Experimental results

Ti3SiC2 (P63/mmc, 12 atoms per cell) was studied experimentally, and its unit cell volume equals 143.5 Å³.
As measured, Cu (cubic, Fm-3m, 4 atoms per cell) is found to have a unit cell volume of 47.05 Å³.
InCuW2O8 (C2/c, Z = 4, diffraction) was studied experimentally, and its unit cell volume equals 560.9 Å³.
UCo (I213, Z = 8, diffraction) was studied experimentally, and its unit cell volume equals 256.7 Å³.
Ta4GaSe8 (F-43m, 52 atoms per cell, 293 K, diffraction) was studied experimentally, and its unit cell volume equals 1111 Å³.
K7SrY2B15O30 (R32, hexagonal axes, Z = 3, 296 K, diffraction) was studied experimentally, and its unit cell volume equals 2282 Å³.
Sr3TaAs3O (Pnma, Z = 4, 293 K, diffraction) was studied experimentally, and its unit cell volume equals 886.4 Å³.
As measured, AsPdSe (P213, Z = 4, diffraction) is found to have a unit cell volume of 226.4 Å³.
U2Ni21B6 (Fm-3m, 116 atoms per cell, diffraction) was studied experimentally, and its unit cell volume equals 1207 Å³.
ScAuGa (Pnma, Z = 4, Guinier powder XRD) was studied experimentally, and its unit cell volume equals 217.6 Å³.
As measured, AgInS2 (I-42d, 16 atoms per cell, X-ray diffraction) is found to have a unit cell volume of 386.7 Å³.
AlNi3 (Pm-3m, Z = 1) was studied experimentally, and its unit cell volume equals 45.42 Å³.
As measured, Na2Fe2S2O (I4/mmm, 14 atoms per cell, powder diffraction) is found to have a unit cell volume of 229.9 Å³.
EuO (Fm-3m, Z = 4, slightly Eu-rich, nearly stoichiometric, X-ray powder diffraction) was studied experimentally, and its unit cell volume equals 136 Å³.
As measured, CeIn7Pt2 (I4/mmm, Z = 2, single crystal, 173 K, single-crystal X-ray diffraction) is found to have a unit cell volume of 456.4 Å³.
NdMnPO (P4/nmm, Z = 2, quoted from Nientiedt et al. 1997) was studied experimentally, and its unit cell volume equals 138 Å³.